With PBE+U, we obtain for NiCr2O4 [Fd-3m] (remark: in the listed cell's axes, as a mean over any domains of the calculated Imma structure) a C11 of 234 GPa, a C12 of 142 GPa, a C13 of 142 GPa, a C33 of 234 GPa, a C44 of 71.2 GPa and a C66 of 71.2 GPa. As measured, NiCr2O4 (Fd-3m) has a C11 of 252 GPa (spinel), a C12 of 140 GPa (spinel) and a C44 of 83.5 GPa (spinel). With DFT (PBEsol), we obtain for YGaAs2 [P-4m2] (remark: doubtful: the cell is unstable against strain in DFT) a C11 of 81.79 GPa, a C12 of 26.85 GPa, a C13 of 48.23 GPa, a C33 of 98.45 GPa and a C44 of -20.44 GPa. With PET-OMat-S (machine-learned potential), we obtain for MnGe4SSe4 [R3m] (remark: not the ground state) a C11 of 51.45 GPa, a C12 of 50.96 GPa, a C13 of 18.64 GPa, a C33 of 33.96 GPa and a C44 of -23.87 GPa. Calculations on rock-salt chromium nitride [Fm-3m] with vdW-DF2 (remark: in the listed cell's axes, as a mean over any domains of the calculated Pmmn structure) yield a C11 of 456 GPa, a C12 of 98.5 GPa, a C13 of 98.5 GPa, a C33 of 456 GPa, a C44 of 124 GPa and a C66 of 124 GPa. Measurements on CrN (Fm-3m) find a C11 of 540 GPa (film, X-ray diffraction strain analysis of a polycrystalline coating). Calculations on TaAsS [P4/nmm] with MACE-MPA-0 (machine-learned potential) yield a C11 of 216.9 GPa, a C12 of 219.9 GPa, a C13 of 157.2 GPa, a C33 of 363.1 GPa and a C44 of 47.41 GPa. With DFT (PBEsol), we obtain for Fe2TiO4 [Imma] (remark: in the model cell's axes, which needn't be the real crystal's) a C11 of 217 GPa, a C12 of 134 GPa, a C13 of 143 GPa, a C33 of 228 GPa, a C44 of 42.3 GPa and a C66 of 30.8 GPa. With MACE-MPA-0 (machine-learned potential), we obtain for Zn3GeO [Pm-3m] a C11 of 119.8 GPa, a C12 of 88.92 GPa and a C44 of -7.77 GPa.